Calculated properties

* GeSi₃ (Pmma), uniaxial [100] strain of +2%, laterally clamped: CAM-B3LYP theoretical band gap 3.6 eV
* Cl₆MgNi₂ (C2/m): rVV10 theoretical band gap 1.2 eV
* AgF₂K (Pmma): vdW-DF3-opt2 theoretical band gap 1.0 eV
* RhAsSe (P213), at 10 GPa: HSE12s theoretical band gap 1.7 eV
* AuCsMgTe₂ (Cmme), biaxial ε_∥ = +1.5%, (010) plane: EV93 theoretical band gap 2.6 eV
* CoGaMgRh (F4̄3m): r²SCAN theoretical band gap 0.0 eV
* InS (P3̄m1): HSE theoretical band gap 1.5 eV; vs measured: InS (orthorhombic, Pnnm): band gap = 1.9 eV
* ZnCl2·3H2O (P-1): HSE theoretical band gap 5.9 eV
* CoIr (R3̄m), (0001) face, d_slab = 8.3 Å: DFT-LDA theoretical band gap 0.0 eV
* ε-MoO₃, uniaxial [001] strain of +1.5%, laterally clamped: rVV10 theoretical band gap 1.8 eV; vs measured: unstrained MoO3 (Pnma): band gap = 2.9 eV (direct)
* beta-AgGaO₂, shear strain of +5.4% between the [001] and [010] directions: vdW-DF theoretical band gap 0.4 eV; vs measured: unstrained AgGaO2 (Pna21): band gap = 2.2 eV (powder)
* CuPd (R3̄m): r²SCAN theoretical band gap 0.0 eV; vs measured: CuPd (Pm-3m): band gap = 0 eV (metallic, no gap)